Computed values

Crystal	Case	Functional	Cell volume per atom [Å^3/atom]	measured
fcc Cu	+1% uniaxial strain parallel to [111]	PET-OMat-S (machine-learned potential)	11.8	unstrained Cu (Fm-3m): volume 11.81 Å³/atom (diffraction)